r²SCAN run on BaCa8Mg4 (I4/mmm) finished: elastic tensor component C11 = 41.1 GPa, elastic tensor component C12 = 7.4 GPa, elastic tensor component C13 = 11.9 GPa, elastic tensor component C33 = 37.7 GPa, elastic tensor component C44 = 7.2 GPa, elastic tensor component C66 = 3.9 GPa
PBEsol run on LiCuInAlTeS3 (P1) (remark: doubtful) finished: orientationally averaged electronic relative permittivity ε_r,∞ = 7.194, mean long-wavelength refractive index = 2.682
r²SCAN run on scheelite-type EuWO4 finished: absolute local spin moment on Eu including SOC = 6.62 μ_B, total m_s (with SOC) = 6.97 μB per formula unit
AM05+U run on Cd2Hg2ZnS5 (Imm2) finished: electron effective mass m* = 0.07 mₑ
r²SCAN run on BaNd2PtO5 (P4/mbm) finished: average atomic basin volume of barium from Bader analysis = 23.1 Å^3, average atomic basin volume of neodymium from Bader analysis = 15.6 Å^3, average atomic basin volume of platinum from Bader analysis = 18.8 Å^3, average atomic basin volume of oxygen from Bader analysis = 12.7 Å^3
HSE06 run on clinometaborite (HBO2) finished: theoretical min. direct gap = 8.55 eV, theoretical band-gap energy (incl. SOC) = 8.53 eV
r²SCAN+rVV10 with HSE06 band edges run on In2Te5(I), V_Te, 4a position with (x, y, z) = (0.49, 0.27, 0.74) (remark: further charges may be stable) finished: photoluminescence linewidth at room temperature for recombination of a valence-band hole with the defect in charge state -1 = 0.31 eV
r²SCAN run on Ta38Ti37Ni25 metallic glass (remark: a learned potential made the glass; this method failed its lab check) finished: total thermal conductivity λ at T = 600 K = 9.72 W/m-K
r²SCAN run on HoPdGa2 (Cmcm) finished: ΔH_f = -0.9 eV/atom
HSE06 run on GaAl2N3 (P31m), (10-10) surface, t_film = 9.4 Å finished: VBM depth below vacuum = 6.5 eV
r²SCAN run on TaNbPtAu (P4mm) (remark: elastically unstable) finished: ρ = 16.1 g/cc
RPBE run on spinel CdCr2O4 (Fd-3m) finished: volume per atom = 12 Å³/atom; vs expt.: volume 11.34 Å³/atom (diffraction)
r²SCAN+U run on BaLaCoNbO6 (P1) finished: Ba 5p electron count per atom (filled states) = 5.9, centre of gravity of the occupied Ba 5p states with respect to the top of the valence band = -10.78 eV, La 5d electron count per atom (filled states) = 1.1, centre of gravity of the occupied La 5d states with respect to the top of the valence band = -3.25 eV, La 4f electron count per atom (filled states) = 0.2, centre of gravity of the occupied La 4f states with respect to the top of the valence band = -2.33 eV
r²SCAN run on TaMo7 (Immm) finished: net magnetic moment μ = 0.0 μB per atom
r²SCAN run on Ca2Pd4AgSb3 (P-4m2) finished: L* = 75, redness (a*) = 2, b* (CIELAB color) = 11, CIELAB chroma = 11
r²SCAN run on MgZnGeS4 (I-4), +2.4% uniaxial strain parallel to [110] finished: cell parameter along the c axis = 10.29 Å, ρ = 3.128 g/cc, average nearest-neighbor distance ⟨d_NN⟩ = 2.280 Å, minimum first-shell distance around Zn = 2.335 Å, distance from Zn to its farthest first-shell neighbor = 2.338 Å, average transverse strain = -0.637 %
r²SCAN run on Ca4AuIn (C2/c) finished: plasma energy = 2.53 eV, Fermi velocity v_F (rms) = 3.34 ×10⁵ m/s, ρλ = 28.0 ×10⁻¹⁶ Ω m², minimum plasma frequency = 2.34 eV, max. plasma freq. = 2.81 eV, best-axis ρλ = 24.3 ×10⁻¹⁶ Ω m²
HSE06 run on IrPTe (P213) finished: ΔH_f = -0.7 eV/atom
r²SCAN+rVV10 run on Tl2DyGaI6 (R3) (remark: 4f levels left out) finished: energy above the convex hull = 68 meV per atom, ρ = 5.50 g/cc, E_form (SOC) = -0.916 eV/atom
r²SCAN run on ScNbO4 (C2/m) finished: electron Fröhlich coupling constant = 2.57, electron polaron stabilization energy = 219 meV, electron-polaron mass m_pol = 1.9 mₑ, Frohlich coupling strength for holes = 7.98, mean polar LO phonon energy = 82 meV
r²SCAN run on Rb2PbF6 (P-3m1) finished: elastic tensor component C11 = 48.7 GPa, elastic tensor component C12 = 19.5 GPa, elastic tensor component C13 = 18.7 GPa, elastic tensor component C33 = 39.1 GPa, elastic tensor component C44 = 15.6 GPa, elastic tensor component C14 = -1.8 GPa
r²SCAN run on Zn(OH)2 (P212121) finished: elastic tensor component C44 = 16.5 GPa, elastic tensor component C55 = 26.3 GPa, elastic tensor component C66 = 14.6 GPa
r²SCAN run on Ta2CoIrSn2 (Pm) finished: shear modulus = 86.5 GPa, E = 225 GPa, Poisson coefficient = 0.30, ρ = 12.7 g/cc, bulk modulus (K) = 187 GPa, universal anisotropy index A^U = 0.01
r²SCAN run on Ag2Au8Al (C2/m) finished: shear modulus = 23.2 GPa, E = 66.0 GPa, Poisson coefficient = 0.42, ρ = 16 g/cc, bulk modulus (K) = 141 GPa, universal anisotropy index A^U = 1.6